Calculated properties

compound & symmetry & functional & formation energy [eV per atom] & measured \\
\hline
F5Ta & Pnma, no. 62 & r2SCAN+rVV10 & -3.47 & F5Ta (C2/m): formation enthalpy -1903 kJ/mol (at 298 K) \\